Calculated properties

According to HSE06, tiemannite (mercury selenide) has a calculated bandgap energy of 0.00 eV. When it is measured, the band gap is 0.0 eV (zero-gap material).
According to HSE06, monoclinic RbUBS₄ (space group No. 11) has a calculated bandgap energy of 2.08 eV.
According to r2SCAN50, monoclinic CsSbH (space group No. 12) has a calculated bandgap energy of 2.95 eV.
According to HSE06, monoclinic RbMn₅Se₈ (rubidium manganese selenide) (space group No. 12) has a calculated bandgap energy of 0.00 eV.
At the HSE06 level, orthorhombic Cd₂Be₃S₃Se₂ (space group No. 44) shows a calculated bandgap energy of 2.77 eV.
At the MN15 level, h-boron nitride (space group No. 194) ((0001)-plane biaxial strain: +1.2%) shows a calculated bandgap energy of 6.96 eV. When unstrained BN (hexagonal layered, P63/mmc) is measured, the band gap is 6.08 eV (two-photon excitation spectroscopy).
At the HSE06 level, orthorhombic CsGdZnTe₂Se (space group No. 63) shows a calculated bandgap energy of 2.08 eV.
At the HSE06 level, monoclinic MgBrCl (magnesium bromide chloride) (space group No. 11) shows a calculated bandgap energy of 5.96 eV.
At the HSE06 level, Ra2Rh3O8 (space group P-1) shows a calculated bandgap energy of 1.51 eV.
According to PBEsol, a (100) film of SrAg2GaS4 (about 10 Å thick (on the ordered crystal's own axes), with Te for the outermost S) has a calculated bandgap energy of 0.00 eV.
According to HSE12, tetragonal Mn-Ni-Al compound MnNiAl₂ (space group No. 123) has a calculated bandgap energy of 0.00 eV.
At the r2SCAN level, tetragonal Ti-Pd-Cu compound TiPd₆Cu (space group No. 123) shows a calculated bandgap energy of 0.00 eV.
At the LAK level, hexagonal InGaO₃ (space group No. 194) shows a calculated bandgap energy of 2.26 eV. Measurements on InGaO3 (β-Ga2O3 type, C2/m) find a band gap of 3.3 eV (approximate).
According to HSE06, SrMgNi2Si2 (space group P-3m1) has a calculated bandgap energy of 0.00 eV.
According to HSEsol, PdLi8 (space group I4/mmm) has a calculated bandgap energy of 0.00 eV.
At the r2SCAN level, tetragonal Ti-Mn-Al compound TiMn₄Al₃ (space group No. 123) shows a calculated bandgap energy of 0.00 eV.
At the r2SCAN+U level, monoclinic MnCrGeF₆ (space group No. 9) shows a calculated bandgap energy of 3.17 eV.
According to HSE06, tetragonal K₂RaTa₂O₇ (potassium radium tantalum oxide) (space group No. 139) has a calculated bandgap energy of 3.43 eV.
According to HSEsol, the (110) surface of Sc3Pd2Zn (space group P4/mmm) (4.7 Å film) has a calculated bandgap energy of 0.00 eV.
According to BEEF-vdW, Fe6TlSn (space group P4/mmm) (no spin) has a calculated bandgap energy of 0.00 eV.
According to r2SCAN, CoNi5 (space group P-62m) (-2% biaxial strain in the (0001) plane) has a calculated bandgap energy of 0.00 eV.
At the HSE06 level, triclinic C₁₆H₁₁MnN₄O₃ (space group No. 2) shows a calculated bandgap energy of 3.45 eV.
According to HSE06, the (100) surface of ZrRhCuSi2 (space group I-4m2) (7.5 Å film) has a calculated bandgap energy of 0.00 eV.
According to SOGGA11-X, cubic LiSr₄B₃N₆ (space group No. 229) (constrained to the LiCa₄B₃N₆ lattice) has a calculated bandgap energy of 5.57 eV.
At the GLLB-SC level, orthorhombic Ba₂HfSTe₂Se (space group No. 71) ((010)-plane biaxial strain: +1.6%) shows a calculated bandgap energy of 1.00 eV.
According to r2SCAN+rVV10, Na2NiZnO4 (space group P2/m) has a calculated bandgap energy of 0.00 eV.
According to HSE06, K2YSbSe4 (space group P2/m) has a calculated bandgap energy of 1.98 eV.
According to r2SCAN, triclinic PtSi₂O₆ (space group No. 2) has a calculated bandgap energy of 2.28 eV.
According to r2SCAN, Ni6Pt5 (space group P1) has a calculated bandgap energy of 0.00 eV.
According to MS-B86bl, orthorhombic Pb₃TeO₄I₂ (space group No. 38) has a calculated bandgap energy of 1.93 eV.
According to r2SCAN, SrSiP2 (space group C2/c) has a calculated bandgap energy of 1.15 eV.
At the r2SCAN level, tetragonal YbRu₂P₂ (ytterbium ruthenium phosphide) (space group No. 139) shows a calculated bandgap energy of 0.00 eV.